Calculated properties

| Compound | Space group | Case | Functional | Result | measured |
|---|---|---|---|---|---|
| In3PtY4 | P4/mmm | (1 1 0)-oriented surface, 12.5 Å film | PET-OMAD-S (machine-learned potential) | E_surf 0.9 J m-2 | - |
| Mn4TaSc | R3m | - | r2SCAN | Vzz(Sc) -1.13 ×10²¹ V/m²; ηQ(Sc) 0.00; absolute value of eQV_zz/h at the scandium nucleus 6.00 MHz; highest Sc NQR frequency 1.28 MHz; Vzz(Ta) -7.78 ×10²¹ V/m²; ηQ(Ta) 0.00 | - |
| C18H12N4 | P-1 | - | r2SCAN+rVV10 shifted to the HSE06 gap | calculated absorption onset relative to the band gap 0.00 eV; energy at which direct absorption first reaches 10 per micrometre 2.20 eV; absorption coefficient at 589 nm from direct transitions 0.00 per μm; maximum theoretical PV efficiency for a 0.5-micrometer-thick absorber (direct absorption only) 18.9 % | - |
| VNb4O12 | P1 | - | r2SCAN+U | G 57.4 GPa; E 142 GPa; Poisson's ratio ν 0.24; density 4.75 g/cm^3; B 88.1 GPa; universal anisotropy 0.37 | - |
| BiLaTe | P4/nmm | - | r2SCAN+rVV10 | atomic volume 33 Å³/atom | - |
| RbBC | P63/mmc | - | PET-OMAD-S (machine-learned potential) | lowest zone-center optical phonon frequency (negative if imaginary) 78.27 cm^-1 | - |
| Bi2NiFeHf2 | I-42d | - | r2SCAN | absolute value of eQV_zz/h at the bismuth nucleus 114 MHz; highest Bi NQR frequency 17.8 MHz | - |
| ZnCo2C | R3m | - | r2SCAN | Vzz(Zn) -6.34 ×10²¹ V/m²; ηQ(Zn) 0.00; absolute value of eQV_zz/h at the zinc nucleus 18.7 MHz; highest Zn NQR frequency 5.61 MHz; Vzz(C) 0.71 ×10²¹ V/m²; ηQ(C) 0.00 | - |
| AgCuAl2Te4 | I-42m | - | r2SCAN+rVV10 | normalized first moment of the occupied Te 5s projected density of states about the VBM -11.76 eV; occupation n_5p per Te atom 4.5; normalized first moment of the occupied Te 5p projected density of states about the VBM -3.22 eV | - |
| cadmium bromide (CdBr2) | P63mc | sheet, 4 layers | GW (G0W0@r2SCAN) | calculated smallest valence-to-conduction band gap at the same k-point 5.120 eV | bulk CdBr2 (R-3m): optical gap = 4.96 eV (lowest exciton absorption band) |
| ZnRu4Zr3 | R-3m | - | r2SCAN | atomic volume 16 Å³/atom | - |
| MoAlSc2O6 | R3 | at 300 K | r2SCAN+U | frequency at 50% cumulative lattice thermal conductivity 85 cm^-1; frequency at 90% cumulative lattice thermal conductivity 198 cm^-1 | - |
| CrScZnO4 | Imma | at 600 K | r2SCAN+U | frequency at 50% cumulative lattice thermal conductivity 70 cm^-1; frequency at 90% cumulative lattice thermal conductivity 217 cm^-1 | - |
| Y3La5 | Cmmm | - | r2SCAN | occupation n_5d per La atom 2.4; lanthanum 5d band centre (filled states only, Fermi level at zero) -0.87 eV; occupation n_4f per La atom 0.1; occupation n_4d per Y atom 1.8; yttrium 4d band centre (filled states only, Fermi level at zero) -0.75 eV | - |
| SnZn4Pd3La2 | P-4m2 | - | r2SCAN | G 19.0 GPa; E 53.4 GPa; Poisson's ratio ν 0.40; density 8.07 g/cm^3; B 91.9 GPa; universal anisotropy 1.4 | - |
| Be2Na4K2O5 | P42/mnm | - | r2SCAN | E above hull 0.0 meV per atom; cohesive energy 4.07 eV per atom; density 2.55 g/cm^3 | - |